Simulation summary

According to r2SCAN, Ti4Mn3Co in P4/mmm has a Curie temperature of 547 K, a mean field temperature of 773 K and a Curie Weiss temperature of 730 K.

At the r²SCAN+U level, NaScVCl6 in P-31c shows a Curie temperature of 0.96 K, a mean field temperature of 1.3 K, a Curie Weiss temperature of 1.3 K, a magnon bandwidth of 0.32 meV, a spin wave stiffness of 1.4 meV Å² and an exchange stiffness of 0.01 pJ/m.

According to r2SCAN, trigonal CaAlOsO6 in #163 has a Curie temperature of 75 K, a mean field temperature of 123 K, a Curie Weiss temperature of 123 K, a magnon bandwidth of 98 meV, a spin wave stiffness of 151 meV Å² and an exchange stiffness of 0.56 pJ/m.

At the r2SCAN level, Sc3BrCl7 in Cm shows a Curie temperature of 102 K, a mean field temperature of 227 K, a Curie Weiss temperature of 226 K and a magnon bandwidth of 654 meV.

At the r²SCAN+U+rVV10 level, trigonal Cu3Mg(OH)6Cl2 in #164 shows a Curie temperature of 6.7 K, a mean field temperature of 22 K, a Curie Weiss temperature of 22 K, a magnon bandwidth of 20 meV, a spin wave stiffness of 5.3 meV Å² and an exchange stiffness of 0.03 pJ/m. As measured, it has a Curie temperature of 4.2 K and a Curie-Weiss temperature of 20.6 K (haydeeite, single crystal, x about 1 in Cu(4-x)Mgx(OH)6Cl2, Curie-Weiss susceptibility).

According to r²SCAN+U, orthorhombic Ti3VO8 in #21 has a Curie temperature of 2.4 K, a mean field temperature of 3.3 K, a Curie Weiss temperature of 3.3 K, a magnon bandwidth of 3.0 meV, a spin wave stiffness of 8.2 meV Å² and an exchange stiffness of 0.02 pJ/m.

According to r2SCAN, rhombohedral PdPt2Ag in #166 has a Curie temperature of 241 K, a mean field temperature of 356 K, a Curie Weiss temperature of 356 K and a magnon bandwidth of 444 meV.

According to r2SCAN, VCo2Ir in P4/mmm has a Curie temperature of 723 K, a mean field temperature of 905 K, a Curie Weiss temperature of -802 K and a magnon bandwidth of 768 meV.